Computed values

Crystal; Symmetry; System; Theory; Remark; Result; experiment
Sr2Ni(SeO3)2Cl2; P2_1/c, No. 14; -; r²SCAN+U; -; theoretical bandgap energy 3.87 eV; -
PaPt3; P6_3/mmc, No. 194; -; r2SCAN; -; density of states at the Fermi level with spin-orbit coupling 0.45 per eV per atom; -
pyrochlore Dy2Ru2O7; -; -; r2SCAN; "4f moments left out; the magnetic order is undecided"; net spin moment 0.00 Bohr magnetons per atom; -
β-Ga2O3; -; Cl_O-F_O; HSE06; shallow levels aren't counted; lowest-energy charge state throughout the bandgap 2 e; -
HfZr2S6; C2/m, No. 12; -; r²SCAN+D3(BJ)-ATM; doubtful: it includes the strain energy of another functional's geometry; ΔHf -1.83 eV per atom; -
Hf3S5Se; Cm; +2.25% shear strain between [010] and [100]; HSE06+D3; -; theoretical bandgap energy 1.66 eV; unstrained Hf3S5Se (alloy, P-3m1): band gap 1.73 eV (300 K, optical absorption edge)
AgCoS2; R-3m, No. 166; -; r2SCAN; -; atomic volume 17.2 Å^3/atom; -
chalcopyrite CdSnAs2; I-42d; -; PBE; -; "aggregate shear modulus 22.9 GPa; aggregate Young's modulus 59.1 GPa; isotropic transverse contraction ratio 0.291; elastic stiffness c11 67.3 GPa; elastic stiffness c12 37.2 GPa; elastic stiffness c13 37.5 GPa"; Young's modulus 75.3 GPa
CrMnPtZn; F-43m; -; r2SCAN; -; density of states at the Fermi level 0.49 per eV per atom; -
DyNi(SO4)(OH)3; Pnma, No. 62; -; r²SCAN+U; without LO-TO splitting; top zone-centre optical mode 3641 cm^-1; -
CaSnCl4; C2/m; -; r²SCAN with spin–orbit coupling; -; "SOC-induced valence-band spin splitting 0.00 meV; valence-band linear Rashba/Dresselhaus spin-splitting coefficient 0.00 eV Å; conduction-electron spin splitting 0.00 meV; coefficient α of the linear-in-k spin splitting in the conduction band 0.00 eV Å"; -
Ti6NiSn2; P-62m, No. 189; -; r2SCAN; -; bulk modulus K 117 GPa; -
C11H20Cl3NO3; P2_1, No. 4; -; r²SCAN+rVV10; -; "zz component of the N electric-field-gradient tensor in its principal axis system 2.24 ×10²¹ V/m²; asymmetry parameter of the electric field gradient at N 0.90; magnitude of the N quadrupole coupling constant 1.11 MHz; highest nuclear quadrupole resonance frequency of nitrogen 1.08 MHz"; -
Ba3InO; Pm-3m, No. 221; -; r²SCAN+rVV10; -; bulk modulus (K) 36.2 GPa; -
zinc-blende CoN; -; +2% (110) biaxial strain; HSE06; -; "density of states N(E) averaged over approximately EF ± 0.2 eV 0.558 states/eV per atom; average Fermi velocity 6.315 10⁵ m/s"; -
MgCdZn2Te4; Amm2, No. 38; Hg_Zn, 1/8 substitution; PBEsol; -; substitutional energy 0.50 eV; -